Simulation summary

With r2SCAN+rVV10, we obtain for RbAgPuCl5 (space group C2/c) an E<sub>hull</sub> of 76 meV/atom, an atomisation energy per atom of 3.74 eV atom⁻¹, a theoretical density of 4.14 g/cc and a ΔE<sub>f</sub> with SOC of -1.940 eV atom⁻¹.

With r2SCAN+rVV10, we obtain for SnBaP<sub>2</sub> (space group C2/c, monoclinic) an E<sub>hull</sub> of 21 meV/atom, an atomisation energy per atom of 3.95 eV atom⁻¹, a theoretical density of 4.57 g/cc and a ΔE<sub>f</sub> with SOC of -0.750 eV atom⁻¹.

With r2SCAN+rVV10, we obtain for B1 CsI an E<sub>hull</sub> of 41 meV/atom, an atomisation energy per atom of 2.88 eV atom⁻¹, a theoretical density of 3.82 g/cc and a ΔE<sub>f</sub> with SOC of -1.748 eV atom⁻¹. In the lab, CsI (Pm-3m) shows a cohesive energy of 2.68 eV per atom, a density of 4.5 g/cm³ (Na-activated phosphor) and a formation enthalpy of -346.6 kJ/mol (298.15 K, evaluated thermochemical data).

With r2SCAN+rVV10, we obtain for C2H12Br4HgN6 (space group C2/c) an E<sub>hull</sub> of 37 meV/atom, an atomisation energy per atom of 3.60 eV atom⁻¹, a theoretical density of 3.20 g/cc and a ΔE<sub>f</sub> with SOC of -0.439 eV atom⁻¹.

With DFT (r2SCAN), we obtain for CdBaOS (space group P6<sub>3</sub>mc, hexagonal) an E<sub>hull</sub> of 0.0 meV/atom, an atomisation energy per atom of 4.12 eV atom⁻¹ and a theoretical density of 5.17 g/cc.

Calculations on Li2MgGeS4 (space group Pmn21) with DFT (r2SCAN) yield an E<sub>hull</sub> of 0.0 meV/atom, an atomisation energy per atom of 3.77 eV atom⁻¹ and a theoretical density of 2.39 g/cc.

With r2SCAN+U, we obtain for CeK<sub>2</sub>RbBr<sub>6</sub> (space group P2<sub>1</sub>/c, monoclinic) an E<sub>hull</sub> of 30 meV/atom and a theoretical density of 3.33 g/cc.

Calculations on Ag<sub>5</sub>O<sub>10</sub>P<sub>2</sub> (space group P-1, triclinic) with DFT (r2SCAN) yield an E<sub>hull</sub> of 42 meV/atom, an atomisation energy per atom of 4.01 eV atom⁻¹ and a theoretical density of 5.51 g/cc.

Calculations on ReCaO<sub>4</sub>Cl (space group C2/m, monoclinic) with DFT (r2SCAN) yield an E<sub>hull</sub> of 11 meV/atom, an atomisation energy per atom of 5.46 eV atom⁻¹, a theoretical density of 3.71 g/cc and a ΔE<sub>f</sub> with SOC of -2.265 eV atom⁻¹.

With DFT (r2SCAN), we obtain for lithium sodalite (Al<sub>3</sub>Li<sub>4</sub>Si<sub>3</sub>O<sub>12</sub>Cl) an E<sub>hull</sub> of 5 meV/atom, an atomisation energy per atom of 5.84 eV atom⁻¹ and a theoretical density of 2.33 g/cc.

With r2SCAN+U, we obtain for MnBi<sub>2</sub>CeO<sub>6</sub> (space group R3, rhombohedral) an E<sub>hull</sub> of 119 meV/atom and a theoretical density of 7.78 g/cc.

With DFT (r2SCAN), we obtain for Np<sub>3</sub>YLi<sub>4</sub>S<sub>8</sub> (space group R-3m, rhombohedral) an E<sub>hull</sub> of 25 meV/atom, an atomisation energy per atom of 4.90 eV atom⁻¹, a theoretical density of 5.26 g/cc and a ΔE<sub>f</sub> with SOC of -1.916 eV atom⁻¹.

With r2SCAN+rVV10, we obtain for CmPoBr (space group P4/nmm, tetragonal) an E<sub>hull</sub> of 45 meV/atom, an atomisation energy per atom of 4.24 eV atom⁻¹, a theoretical density of 9.98 g/cc, a net magnetic moment of 7 μB per formula unit and a ΔE<sub>f</sub> with SOC of -1.462 eV atom⁻¹.

With r2SCAN+rVV10, we obtain for tetragonal BiOI (space group P4/nmm, tetragonal) an E<sub>hull</sub> of 0.0 meV/atom, an atomisation energy per atom of 3.38 eV atom⁻¹, a theoretical density of 7.94 g/cc and a ΔE<sub>f</sub> with SOC of -0.942 eV atom⁻¹. In experiments on it, the density is 7.92 g/cm³ (tetragonal, 298 K).

Calculations on Cs<sub>5</sub>ClF<sub>4</sub> (space group C2/m, monoclinic) with r2SCAN+rVV10 yield an E<sub>hull</sub> of 34 meV/atom, an atomisation energy per atom of 3.64 eV atom⁻¹ and a theoretical density of 4.46 g/cc.

With r2SCAN+U+rVV10, we obtain for (NH<sub>4</sub>)<sub>2</sub>CrCl<sub>5</sub>·H<sub>2</sub>O (space group Pnma, orthorhombic) an E<sub>hull</sub> of 0.0 meV/atom and a theoretical density of 2.08 g/cc.

Calculations on NpAuCsSe<sub>3</sub> (space group Cmcm, orthorhombic) with r2SCAN+rVV10 yield an E<sub>hull</sub> of 0.0 meV/atom, an atomisation energy per atom of 4.24 eV atom⁻¹, a theoretical density of 7.55 g/cc and a ΔE<sub>f</sub> with SOC of -1.295 eV atom⁻¹.

Calculations on Fr<sub>5</sub>I<sub>2</sub>Cl<sub>3</sub> (space group C2/m, monoclinic) with r2SCAN+rVV10 yield an E<sub>hull</sub> of 72 meV/atom, a theoretical density of 4.84 g/cc and a ΔE<sub>f</sub> with SOC of -1.982 eV atom⁻¹.

Calculations on EuDyCuS3 (space group Pnma) with DFT (r2SCAN) (remark: 4f levels left out) yield an E<sub>hull</sub> of 0.0 meV/atom, a theoretical density of 6.18 g/cc and a net moment μ<sub>net</sub> not counting the dysprosium 4f electrons of 0.00 μB per formula unit.

With r2SCAN+rVV10, we obtain for Ba<sub>2</sub>As<sub>2</sub>Te<sub>5</sub> (space group P2<sub>1</sub>, monoclinic) an E<sub>hull</sub> of 6 meV/atom, an atomisation energy per atom of 3.52 eV atom⁻¹, a theoretical density of 5.65 g/cc and a ΔE<sub>f</sub> with SOC of -0.950 eV atom⁻¹.

Calculations on MgSrBaAsP (space group Cmc2<sub>1</sub>, orthorhombic) with r2SCAN+rVV10 yield an E<sub>hull</sub> of 57 meV/atom, an atomisation energy per atom of 3.74 eV atom⁻¹ and a theoretical density of 4.04 g/cc.

Calculations on LaInSe2 (space group R-3m) with r2SCAN+rVV10 yield an E<sub>hull</sub> of 106 meV/atom, an atomisation energy per atom of 4.60 eV atom⁻¹ and a theoretical density of 5.47 g/cc.

Calculations on Ce<sub>2</sub>NaRb<sub>3</sub>Se<sub>6</sub> (space group C2/m, monoclinic) with r2SCAN+rVV10 yield an E<sub>hull</sub> of 0.0 meV/atom, an atomisation energy per atom of 4.09 eV atom⁻¹ and a theoretical density of 4.55 g/cc.

Calculations on PdTl<sub>2</sub>KF<sub>6</sub> (space group P2<sub>1</sub>/c, monoclinic) with DFT (r2SCAN) yield an E<sub>hull</sub> of 53 meV/atom, an atomisation energy per atom of 3.45 eV atom⁻¹, a theoretical density of 6.16 g/cc and a ΔE<sub>f</sub> with SOC of -1.979 eV atom⁻¹.

With r2SCAN+U, we obtain for Cr<sub>5</sub>RbO<sub>8</sub> (space group C2/m, monoclinic) an E<sub>hull</sub> of 11 meV/atom and a theoretical density of 4.96 g/cc.

Calculations on RaMnCO<sub>3</sub>F<sub>2</sub> (space group P6<sub>3</sub>/m, hexagonal) with r2SCAN+U yield an E<sub>hull</sub> of 0.0 meV/atom, a theoretical density of 5.79 g/cc and a ΔE<sub>f</sub> with SOC of -2.704 eV atom⁻¹.

With r2SCAN+rVV10, we obtain for Sr<sub>3</sub>NaSb<sub>2</sub>H (space group Immm, orthorhombic) an E<sub>hull</sub> of 0.0 meV/atom, an atomisation energy per atom of 3.19 eV atom⁻¹, a theoretical density of 4.30 g/cc and a ΔE<sub>f</sub> with SOC of -1.067 eV atom⁻¹.

With DFT (r2SCAN), we obtain for Mg<sub>2</sub>B<sub>2</sub>O<sub>5</sub> (space group P2<sub>1</sub>/c, monoclinic) an E<sub>hull</sub> of 0.0 meV/atom, an atomisation energy per atom of 6.18 eV atom⁻¹ and a theoretical density of 2.92 g/cc. When it is measured, the density is 2.91 g/cm³ (suanite).

With r2SCAN+rVV10, we obtain for ReSrCl<sub>6</sub> (space group R-3, rhombohedral) an E<sub>hull</sub> of 22 meV/atom, an atomisation energy per atom of 3.86 eV atom⁻¹, a theoretical density of 3.85 g/cc and a ΔE<sub>f</sub> with SOC of -1.629 eV atom⁻¹.

Calculations on CsPaAs<sub>2</sub>O<sub>8</sub> (space group P-3m1, trigonal) with DFT (r2SCAN) yield an E<sub>hull</sub> of 0.0 meV/atom, an atomisation energy per atom of 5.18 eV atom⁻¹, a theoretical density of 4.29 g/cc and a ΔE<sub>f</sub> with SOC of -2.227 eV atom⁻¹.

With r2SCAN+U, we obtain for MnCoCuO<sub>4</sub> (space group C222<sub>1</sub>, orthorhombic) an E<sub>hull</sub> of 24 meV/atom and a theoretical density of 5.57 g/cc.

Calculations on AgBiP2S6 (space group P-1) with r2SCAN+rVV10 yield an E<sub>hull</sub> of 0.0 meV/atom, an atomisation energy per atom of 3.48 eV atom⁻¹, a theoretical density of 4.33 g/cc and a ΔE<sub>f</sub> with SOC of -0.320 eV atom⁻¹.